| formula | symmetry | case | functional | mean atomic volume [Å³ per atom] | experiment |
|---|---|---|---|---|---|
| La2Au intermetallic | Pnma, No. 62 | - | r²SCAN+rVV10 | 29.9 | - |
| magnesium zinc oxide (MgZnO2) | P-4m2, No. 115 | biaxial ε∥ = -2%, (100) plane | PBE+rVV10L | 11.9 | - |
| CsCl-type CuY | - | - | AM05 | 20.2 | - |
| TlYS2 | R-3m | - | DFT (PBE) | 26.5 | - |
| zinc blende gallium(III) arsenide | - | at 1 GPa | GFN1-xTB (tight binding) | 23.6 | GaAs (F-43m) at ambient pressure: volume 22.59 Å³/atom (diffraction) |
| AsTeI | P2_1/m, No. 11 | - | r²SCAN+D4 | 33.4 | - |
| indium gallium sulfide (InGaS2) | C2/c, No. 15 | - | r²SCAN+rVV10 | 23.7 | - |
| TiTaSb | I4/mmm | - | DFT (PBE) | 19.7 | - |
| scandium aluminum nitride (ScAlN2) | R3m, No. 160 | [1-100] axis strained uniaxially by +0.5% | DFT (PBEsol) | 12.4 | - |
| ErCd2Ga2 intermetallic | I4/mmm, No. 139 | - | r2SCAN meta-GGA | 20.7 | - |
| HfMoCN | P3m1 | - | DFT (PBEsol) | 11.0 | - |
| sodium thallium cobalt chloride (NaTl2CoCl6) | Fm-3m, No. 225 | spin-paired calculation | r²SCAN+rVV10 | 23.6 | - |